ScMoSi (space group P-62m); r²SCAN (remark: the magnetic order is undecided); maximum magnetic moment on an individual atom: 0.56 μB; saturation magnetization: 0.17 T; magnitude of the spin polarisation of the Fermi-level density of states: 28 %; energy of the lowest non-ferromagnetic order relative to the ferromagnetic state: 3 meV per magnetic atom
SbGa2NAs2 (space group Imm2); LDA; density of electronic states g(E) within roughly 0.2 eV on either side of the Fermi level: 0.316 states/eV per atom
rhombohedral VW3Se5S3 (space group R3m, #160); r²SCAN+rVV10; V/N: 19 Å^3/atom
monoclinic calcium platinum silicide Ca2Pt2Si (space group C2/c, #15); r²SCAN; ħω_p: 3.70 eV; rms band velocity at the Fermi level: 5.08 ×10⁵ m/s; bulk resistivity × electron mean free path: 19.7 ×10⁻¹⁶ Ω m²; smallest principal plasma frequency: 2.12 eV; largest intraband plasma frequency: 5.64 eV; electrical resistivity times electron mean free path (ρ·λ) for transport along the best axis: 9.21 ×10⁻¹⁶ Ω m²
rhombohedral TlSO3Cl (space group R-3m, #166); r²SCAN; distance to the convex hull: 0.0 meV per atom; cohesion energy: 3.69 eV per atom; mass per unit volume: 4.71 g/cm3; DFT+SOC formation energy: -1.178 eV per atom
Na3RuH7 (space group P42/mnm); r²SCAN; Na c-axis RMS displacement at 298 K: 0.169 angstrom; root-mean-square displacement of sodium perpendicular to the c axis at 298 K: 0.147 angstrom; Ru c-axis RMS displacement at 298 K: 0.100 angstrom; root-mean-square displacement of ruthenium perpendicular to the c axis at 298 K: 0.095 angstrom; H c-axis RMS displacement at 298 K: 0.200 angstrom; root-mean-square displacement of hydrogen perpendicular to the c axis at 298 K: 0.188 angstrom
tetragonal lanthanum copper indium germanide La2Cu3InGe4 (space group P-4m2, #115); r²SCAN; density of states at the Fermi level: 0.16 per eV per atom
monoclinic Pd-Zn-In compound Pd6Zn3In (space group P2_1/m, #11); r²SCAN; EFG V_zz (In): -3.56 ×10²¹ V/m²; (V_xx − V_yy)/V_zz at the In site: 0.46; size of the In NMR quadrupolar coupling C_Q: 66.4 MHz; highest-frequency In NQR line: 10.9 MHz
rhombohedral bismuth triiodide (space group R-3, #148), at the r2SCAN+rVV10 geometry; G0W0@PBE; calculated direct gap E_g^dir: 3.40 eV [measured: smallest direct gap = 1.96 eV (single crystal, spectroscopic ellipsometry)]
cubic Ca-Mg-Rh compound Ca6Mg2Rh (space group Fm-3m, #225); r²SCAN; EFG V_zz (Ca): -2.00 ×10²¹ V/m²; (V_xx − V_yy)/V_zz at the Ca site: 0.00; size of the Ca NMR quadrupolar coupling C_Q: 1.97 MHz; highest-frequency Ca NQR line: 0.423 MHz; EFG V_zz (Mg): 0.00 ×10²¹ V/m²; EFG V_zz (Rh): 0.00 ×10²¹ V/m²
C18H6F6N2O4 (space group P21/c), O vacancy, site 4e at 0.18 0.66 0.31; DD-RSH-CAM; charge-state transition level (0/-1) referenced to the VBM: 3.68 eV; charge-state transition level (0/-1) under the CBM: 1.11 eV
ZnSe/In0.3125Al0.6875As0.5P0.5 heterostructure (substrate: GaAs(110)); HSE06 with spin–orbit coupling (remark: this method failed a lab check: barrier for electrons); electron barrier from ZnSe into In0.3125Al0.6875As0.5P0.5: 0.088 eV
triclinic C13H12Cl2N4OPb (space group P-1, #2); r²SCAN+rVV10; shortest N–H bond length: 1.03 angstrom; shortest C–H bond length: 1.08 angstrom; shortest C–O bond length: 1.24 angstrom; shortest C–N bond length: 1.29 angstrom; nearest-neighbour spacing d(C–C): 1.38 angstrom; shortest H–Cl bond length: 2.27 angstrom
triclinic C12H12CuN10O6 (space group P-1, #2); r²SCAN+rVV10; mean Bader basin volume V_Bader of Cu: 9.9 Å^3; mean Bader basin volume V_Bader of C: 9.7 Å^3; mean Bader basin volume V_Bader of O: 15.0 Å^3; mean Bader basin volume V_Bader of N: 11.2 Å^3; mean Bader basin volume V_Bader of H: 5.7 Å^3
hexagonal YInO3 (yttrium indium oxide) (space group P6_3cm, #185), Cl incorporated on the O sublattice (Cl_O), Wyckoff 6c, x = 0.36, y = 0, z = 0.44, in the chemical potential limit that most favors the defect; r²SCAN with HSE06 band edges (remark: further charges may be stable); defect formation energy at the valence band maximum (q = +1): -1.22 eV; defect formation energy at the valence band maximum (q = 0): 2.31 eV
hexagonal Rh-Sn compound Rh2Sn3 (space group P6_3/mmc, #194); r²SCAN; calculated band gap: 0.0 eV
URh2Ge2 (space group I4/mmm), (103) surface, ending in Rh over Ge; r²SCAN; local magnetic moment of the topmost U atoms: 2.36 μB
rhombohedral YScCS (space group R3m, #160), (11-20) surface plane, 5.3 Å thick film; HSE; surface electron affinity: 2.6 eV
cubic Si7C (space group P-43m, #215); r²SCAN with spin–orbit coupling (remark: The undoped crystal's own electrons and holes change the coefficient by 10 μV/K or more up to 10²⁰ per cm³ at 300 K, up to 10²⁰ at 600 K and up to 10²⁰ at 900 K, and the second set's often at heavier doping and lower temperature too. Those values hang on the overlap, and on giving electrons and holes the same relaxation time. r2SCAN can close a real gap. HSE06 gives these bands a gap of 0.20 eV); intrinsic thermopower at 300 K with a scattering rate proportional to the density of states: -61 μV/K; intrinsic thermopower at 600 K with a scattering rate proportional to the density of states: -57 μV/K; intrinsic thermopower at 900 K with a scattering rate proportional to the density of states: -36 μV/K
tetragonal Zn-Bi compound Zn12Bi (space group I4/mmm, #139); r²SCAN; absorption cross section per unit volume of a small sphere in water from 400 to 700 nm: 4.7 μm²/μm³; absorption cross section per unit volume of a small sphere in water from 700 to 1350 nm: 1.2 μm²/μm³
tetragonal neodymium cobalt antimonide NdCoSb2 (space group P4/nmm, #129), recoil-free γ-ray resonance absorption by antimony-121; r²SCAN; average Mössbauer isomer shift (IS) referenced to InSb: 0.17 mm/s
triclinic C8H9NO (space group P-1, #2); r²SCAN+rVV10; V/N: 9 Å^3/atom [measured: volume = 9.31 Å³/atom (153 K, diffraction)]
FeGaO4 (space group I41md), +1.6% biaxial strain in the (001) plane; r²SCAN; V/N: 10 Å^3/atom
tetragonal Mn-Ir compound MnIr8 (space group I4/mmm, #139); r²SCAN; lowest optical-branch frequency at the BZ center (negative for an imaginary mode): 120.8 cm⁻¹
beta-SnS (space group Cmcm); HSE06 with spin–orbit coupling; intrinsic thermopower at 300 K with a scattering rate proportional to the density of states: 414 μV/K; intrinsic thermopower at 600 K with a scattering rate proportional to the density of states: 134 μV/K; intrinsic thermopower at 900 K with a scattering rate proportional to the density of states: 31 μV/K
1T-manganese diselenide; r²SCAN+rVV10; lowest optical-branch frequency at the BZ center (negative for an imaginary mode): 139.8 cm⁻¹
Sr6N2Te3 (space group I4/mmm); HSE06 with spin–orbit coupling; intrinsic carrier concentration at 900 K: 1.1e+16 per cm³
monoclinic Sc6PdAs2Se3 (space group C2/m, #12); r²SCAN; ε_2^inter(3 eV): 7.8; ε_2^inter(5 eV): 9.5
triclinic PdPtSe2O6 (space group P-1, #2), uniaxial [001] strain of -2%; rSCAN; calculated band gap: 1.2 eV
Mn2Te3O8 (space group C2/c); r²SCAN+U; 2p-projected electron count per O site in the occupied bands: 5.1; occupied O 2p band centre relative to the VBM: -3.73 eV
tetragonal Zr2CrCoIr2Al2 (space group P-4m2, #115); r²SCAN; ε_2^inter(3 eV): 18; ε_2^inter(5 eV): 14
monoclinic CaMgSi2O6 (calcium magnesium metasilicate) (space group C2/c, #15); r²SCAN; formation enthalpy: -3.1 eV per atom [measured: formation enthalpy = -3201.5 kJ/mol (diopside, 298 K)]